Computed values

We ran r2SCAN meta-GGA on OsRe2Mo [No. 25] and found that its bulk modulus B is 361 GPa.
We ran r2SCAN+U on Ni2CuSbO6 [No. 146] and found that its bulk modulus B is 191 GPa.
When AlBa2SbTe5 [No. 36] is calculated with r2SCAN+rVV10, the bulk modulus B is 34 GPa.
Experimentally, LiFeO2 (disordered rock salt, Fm-3m) has a bulk modulus of 152.8 GPa (300 K, synchrotron powder XRD). We ran r2SCAN+U on layered lithium iron(III) oxide [No. 166] and found that its bulk modulus B is 131 GPa.
When LaMg11Rh [C2/m] is calculated with r2SCAN meta-GGA, the bulk modulus B is 46 GPa.
We ran HISS on HgZn2SeTe2 [Imm2] and found that its bulk modulus B is 53 GPa.
We ran PET-MAD-S 1.6 (machine-learned potential) on Bi3AsS3 [No. 11] and found that its bulk modulus B is 28 GPa.
When Na2Si7As6 [C2/m] is calculated with r2SCAN+rVV10, the bulk modulus B is 37 GPa.
We ran r2SCAN meta-GGA on Al4AuNi [No. 123] and found that its bulk modulus B is 118 GPa.
We ran r2SCAN+U on AlCr6Rh3O24 [R3] and found that its bulk modulus B is 35 GPa.
We ran r2SCAN meta-GGA on Y5ScIn3 [P-62m] and found that its bulk modulus B is 58 GPa.
When Tl2AuPd [No. 164] is calculated with r2SCAN meta-GGA, the bulk modulus B is 70 GPa.